| Formula | Symmetry | Case | Theory | Remark | Result | lab value |
|---|---|---|---|---|---|---|
| Mg$_{5}$SrP$_{4}$ | P$\bar{3}$m1 | - | r2SCAN+D3(BJ)-ATM | - | conduction-band effective mass 0.46 m0 | - |
| InAgSc | P$\bar{6}$2m | - | DFT-r2SCAN | - | imaginary part of the dielectric constant due to interband transitions at 3 eV 18; imaginary part of the dielectric constant due to interband transitions at 5 eV 6.6 | - |
| Au$_{3}$Hf$_{2}$Mg | P4/mmm | - | DFT-HSE06 | - | lowest Γ-point phonon frequency excluding acoustic modes (imaginary reported as negative) 47.95 cm⁻¹ | - |
| Mg7ZnO8 | P4/mmm | - | DFT-r2SCAN | - | high-frequency dielectric constant ε$_{∞}$ (r2SCAN) 3.20 | - |
| Al$_{4}$Ag$_{5}$ | P$\bar{1}$ | - | DFT-r2SCAN | - | elastic modulus c$_{44}$ 50.9 GPa; elastic modulus c$_{55}$ 45.4 GPa; elastic modulus c$_{66}$ 40.3 GPa; elastic modulus c$_{14}$ -0.3 GPa; elastic modulus c$_{15}$ 6.8 GPa; elastic modulus c$_{16}$ 1.7 GPa | - |
| lithium peroxide (LiO) | P4$_{2}$/mnm | - | PET-OMat-S (machine-learned potential) | without LO-TO splitting | top zone-centre optical mode 841 cm⁻¹ | LiO (P63/mmc): highest zone-centre phonon = 790 cm⁻¹ (powder, Raman) |
| VNi9In2 | P4/mmm | - | DFT-r2SCAN | - | magnetization M 0.06 μB/atom | - |
| AlZrC$_{2}$ | P4/mmm | - | PET-OMat-S (machine-learned potential) | - | average volume per atom 11.7 Å³/atom | - |
| Nb$_{3}$Ni$_{5}$O$_{12}$ | R3 | - | DFT-r2SCAN | - | modulus of elasticity in shear 72 GPa; tensile modulus 191 GPa | - |
| silicon lanthanum strontium oxide glass (La/(Si+La+Sr) = 0.19, Sr/(Si+La+Sr) = 0.1) | - | - | r2SCAN+rVV10 | a learned potential made the glass | 300 K min. thermal conductivity (Cahill-Pohl) 0.90 W/(m·K); high-temperature amorphous limit of thermal conductivity (Cahill–Pohl) 1.0 W/(m·K); longitudinal sound speed c$_{L}$ 4.97 km/s; transverse sound velocity 2.84 km/s | - |
| IrRh$_{2}$Cr | Amm2 | - | DFT-r2SCAN | - | average volume per atom 13.6 Å³/atom | - |
| Sn$_{7}$Ni$_{2}$Nd$_{3}$ | Cmmm | - | DFT-r2SCAN | - | spectral extent of optical hyperbolicity 0.00 eV; average imaginary part of the interband relative permittivity (800–2500 nm) 46 | - |
| BiRu$_{2}$La$_{5}$ | I4/mcm | - | DFT-r2SCAN | - | λ at the reflectance dip 450 nm; reflectivity at the dip wavelength 47 % | - |
| MoSiP$_{3}$O$_{11}$ | R$\bar{3}$c | - | r2SCAN+U | - | EFG V$_{zz}$ (P) -5.48 ×10²¹ V/m²; (V$_{xx}$ − V$_{yy}$)/V$_{zz}$ at the P site 0.91 | - |
| NaCa2Ga4 | Immm | -2.25% biaxial strain in the (100) plane, other dimensions held | DFT-PBEsol | doubtful | strain energy E$_{s}$ 10.10 meV atom⁻¹ | - |
| InScO$_{3}$ | R$\bar{3}$ | - | DFT-r2SCAN | - | high-frequency dielectric constant ε$_{∞}$ (r2SCAN) 4.32 | - |